{"compound": "CuBr", "space_group": "Fm-3m", "method": "r2SCAN", "calculated least direct gap [eV]": 1.81, "observed": "CuBr (F-43m): optical gap = 2.97 eV (the lowest exciton, extrapolated to 0 K)"}
{"compound": "RuOsTe4", "space_group": "P2/m, #10", "method": "HSE06", "calculated least direct gap [eV]": 1.56, "calculated band gap with spin-orbit coupling [eV]": 0.99, "calculated least direct gap with spin-orbit coupling [eV]": 1.59}